DFT results

With DFT (r2SCAN), we obtain for orthorhombic CaFe₂PN (space group #63) (absolute temperature 600 K) (remark: metallic, and in good metals electrons carry most of the heat; the lattice part leaves out scattering by electrons, so may be too high) a lattice thermal conductivity (a) of 6.8 W/(m K), a lattice thermal conductivity (b) of 8.0 W/(m K) and a lattice thermal conductivity (c) of 7.7 W/(m K).
With DFT (r2SCAN), we obtain for tetragonal TiIn₂ (space group #123) a quadrupole coupling size (In) of 185 MHz and a highest NQR line (In) of 30.8 MHz.
Calculations on monoclinic Cu₂MoO₅ (space group #12) with HSE06 (on a learned potential's structures, which DFT didn't relax again where its forces were small, with any size correction from that potential's own relaxations, and in HSE06's lattice) yield a migration barrier for Cu by vacancies along the easiest path, by HSE06 of 0.97 eV.
Calculations on rhombohedral Cs₂K₂HgBi₂ (space group #166) with r2SCAN+rVV10 yield an electrons per atom (filled shells, Cs 5p) of 6.0, a band centre from the valence band top (filled shells, Cs 5p) of -9.61 eV, an electrons per atom (filled shells, K 3p) of 6.0, a band centre from the valence band top (filled shells, K 3p) of -14.81 eV, an electrons per atom (filled shells, Hg 5d) of 9.9 and a band centre from the valence band top (filled shells, Hg 5d) of -7.14 eV.
Calculations on PbMgF6 (space group R-3) with DFT (r2SCAN) yield a mean Bader basin volume (Pb) of 12.8 Å³, a mean Bader basin volume (Mg) of 4.5 Å³ and a mean Bader basin volume (F) of 15.4 Å³.
In the lab, Ge (γ, tP12, P43212) shows a density of 5.88 g/cm³ (metastable, decompressed from high pressure). In the lab, unstrained Ge (ST12 tetragonal (Ge-III), P43212) shows a = 5.933, c = 6.98 Å (powder XRD). Calculations on tetragonal Ge (space group #96) ((001) plane strained biaxially by -1.5%) with hybrid DFT (HSE06) yield a lattice constant a of 5.849 Å, a lattice constant c of 7.137 Å, a density of 5.928 g/cm³, a mean distance to the nearest neighbour of 2.460 Å, a shortest distance from Ge to its first shell of neighbours of 2.460 Å and a longest distance from Ge to its first shell of neighbours of 2.500 Å.
Calculations on monoclinic Ba₂SiTe₂S₂ (space group #11) with r2SCAN+rVV10 and r2SCAN yield a mean longitudinal polar phonon of 20 meV.
With DFT (r2SCAN), we obtain for monoclinic Hf₄NS₅ (space group #12) a states at the Fermi level of 0.22 per eV per atom.